DFT results

formula  symmetry  case  functional  remark  result  expt.
Co2PdFe4  I4mm, No. 107  -  MACE-MPA-0 (machine-learned potential)  -  volume per atom 12 Å³ per atom  -
Ni4TiGeO8  F-43m  -  r2SCAN+U  -  root-mean-square displacement of Ni along one axis at 298 K 0.063 angstrom; root-mean-square displacement of Ti along one axis at 298 K 0.059 angstrom; root-mean-square displacement of Ge along one axis at 298 K 0.056 angstrom; root-mean-square displacement of O along one axis at 298 K 0.071 angstrom  -
CaTi2O4-type MgCr2O4  -  -  HSE06+D3  -  elastic stiffness coefficient c33 409 GPa; elastic stiffness coefficient c44 142 GPa; elastic stiffness coefficient c66 142 GPa  -
Ra2GaPS5  Pnma, No. 62  spin polarisation off  r2SCAN+rVV10  -  bulk modulus 29 GPa  -
LiTl2MoF6  Fm-3m  -  HSE06  -  calculated minimum direct energy gap 3.46 eV  -
Li6Si  R-3m  -  r2SCAN  -  bulk modulus 23 GPa  -
TiAg  Pm-3m, No. 221  -  r2SCAN-L  -  volume per atom 18 Å³ per atom  TiAg (P4/mmm): volume 17.17 Å³/atom (diffraction)
NaAg2AlF6  Fm-3m  at 6 GPa  HSE06  doubtful: two programs disagree under PBEsol  hole effective mass (harmonic mean over directions) 3.117 m₀  -
Sr4BiTe2Br  I4/mmm, No. 139  -  r2SCAN+D4  -  lowest optical phonon frequency at Γ (imaginary shown as negative) 46.89 cm⁻¹; mean electronic dielectric constant ε∞ 5.959; direction-averaged n(0) 2.441  -
MnCo2Pt5Ni2  P2/m  -  r2SCAN  -  near-Fermi-level density of states (DOS, window half-width ≈ 0.2 eV) 0.718 states/eV per atom; spin polarization near EF -52.29 %; largest single-site spin moment (m_max) 4.027 μ_B  -
As2O3  P21, No. 4  -  HSE06+D3  -  net magnetic moment μ 0.0 Bohr magnetons per atom  -
Sr2SmCu2TaO8  P4/mmm  -  r2SCAN+U  4f levels left out  hull distance 19 meV atom⁻¹; calculated density 7.11 g/cc; total magnetization excluding 4f moments 0.00 μB per formula unit; formation energy per atom including spin-orbit coupling -2.713 eV/atom  -